Compound	Space group	Case	expt.	Functional	Remark	Result
Cs3O4Rh2	#63	-	-	DFT (r2SCAN)	-	EFG Vzz (Rh) -6.63 ×10²¹ V/m²; ηQ(Rh) 0.34
rhombohedral elemental bismuth	-	-	shear modulus = 12 GPa, Young's modulus = 31.9 GPa (rhombohedral), Poisson's ratio = 0.33 (α-As type), C11 = 69.3 GPa (4.2 K, ultrasonic pulse echo), C12 = 24.9 GPa (trigonal, single crystal, 298 K, adiabatic), C13 = 24.7 GPa (trigonal, single crystal, 298 K, adiabatic)	revPBE+D3	-	isotropic shear modulus 21.5 GPa; orientation-averaged Young's modulus 55.3 GPa; aggregate Poisson's ratio 0.286; elastic constant C11 87.4 GPa; elastic constant C12 24.7 GPa; elastic constant C13 31.0 GPa
AgCuFeO4	#15	-	-	DFT-PBEsol	-	a 7.933 angstrom; unit-cell edge length b 9.691 angstrom; unit-cell parameter c 5.576 angstrom
GeRu3Si2Ti3	#189	-	-	DFT-PBEsol	-	lowest ω_opt(Γ) (< 0 if imaginary) 70.63 1/cm
MnTaSe4	P2/m	-	-	r2SCAN+rVV10	-	magnetic moment on the manganese atom 3.71 μB; magnetic moment on the tantalum atom 0.20 μB
Co4Rh	#87	at p = 8 GPa	-	PBEsol+DMFT	-	max. long-lived d moment (PM state) 0.611 μB; maximum instantaneous local moment of a d shell 1.593 μB; quasiparticle mass enhancement 1/Z 1.932
Cl5Cs2IrO(001) surface	#63	17.3-Å-thick slab	-	DFT (r2SCAN)	-	net magnetization 0.22 Bohr magnetons per atom
Sc6Co2Ge	Immm	-	-	PBEsol+DMFT at 600 K with a fixed double counting, paramagnetic	-	paramagnetic DMFT band gap 0.0 eV; DMFT mass enhancement 1.00; DMFT Sommerfeld coefficient Cel/T per formula unit 10.9 mJ/(mol K²); largest single-axis instantaneous local moment from dynamical mean-field theory 1.40 μB; largest screened local moment along one axis from paramagnetic DMFT 0.10 μB
Fe5Li5O24Si7	#1	-	-	r2SCAN+U	-	second-order elastic constant C24 2.7 GPa; second-order elastic constant C25 1.7 GPa; second-order elastic constant C26 2.4 GPa; second-order elastic constant C34 0.4 GPa; second-order elastic constant C35 -1.9 GPa; second-order elastic constant C36 1.0 GPa
Ba4HfO12Ti3	#107	Ti 2p core electrons, reference: titanium, in space group 194	-	DFT (r2SCAN)	-	binding energy below the valence band edge 455.50 eV; BE shift 1.70 eV; initial-state shift -0.03 eV; screening contribution to the core-level shift 1.73 eV
Al3Au4Hf	#166	-	-	DFT (r2SCAN)	-	ηQ(Hf) 0.04
amorphous MgO0.86N0.1 on GaN	-	-	-	dielectric-dependent PBE0	a learned potential made the glass	theoretical dielectric film band gap (Eg) 4.18 eV
HLiNd2O3	#71	-	-	DFT (r2SCAN)	-	electron effective mass 0.54 m₀
P2SrZr	#166	-	-	DFT (r2SCAN)	-	shear elastic modulus 54.8 GPa; E-modulus 134 GPa; Poisson ratio (ν) 0.22; crystal density 4.32 g cm⁻³; inverse volume compressibility 81.0 GPa; Ranganathan–Ostoja-Starzewski anisotropy index 0.67
γ-iron disilicide	-	-	FeSi2 (Cmce): Young's modulus = 205 GPa	DFT (r2SCAN)	-	shear elastic modulus 37 GPa; E-modulus 104 GPa
PdTi2V	#123	-	-	DFT (r2SCAN)	-	net magnetization 0.00 Bohr magnetons per atom
Bi2Hf3Ni4Sb2	#121	-	-	DFT (r2SCAN)	-	shear elastic modulus 65.4 GPa; E-modulus 165 GPa; Poisson ratio (ν) 0.26; crystal density 10.6 g cm⁻³; inverse volume compressibility 114 GPa; Ranganathan–Ostoja-Starzewski anisotropy index 0.03
Li2Ti3Pt2CuAl3	Imm2	-	-	r2SCAN, on the structure from B3LYP	-	electronic contribution to the dielectric constant (r2SCAN) 23.92
La2Au6Al	P-3m1	-	-	PET-MAD-S 1.6 (machine-learned potential)	-	cell volume per atom 21.6 Å^3/atom
HoPaS4	P2/m	-	-	r2SCAN+rVV10	4f levels left out	convex hull distance ΔE_hull 53 meV per atom; crystal density 5.48 g cm⁻³
Li2SeO4·H2O	#4	-	-	DFT (r2SCAN)	-	dimensionless Fröhlich coupling strength for electrons 2.99; polaron binding energy for electrons 186 meV; electron effective mass including polaronic renormalisation 1.3 m₀; αh 15.6; average LO phonon energy 60 meV
Ba2PPt6Sb	#12	-	-	DFT (r2SCAN)	-	CIELAB lightness L* 77; redness (a*) 0.00; CIELAB b* 3; C* value in CIELAB color space 3
Ba3Cu2Ga	#63	-	-	DFT (r2SCAN)	-	ΔHf -0.17 eV/atom
Hf3PtZn2	#164	-	-	r2SCAN+D3(BJ)-ATM	-	cell volume per atom 17.8 Å^3/atom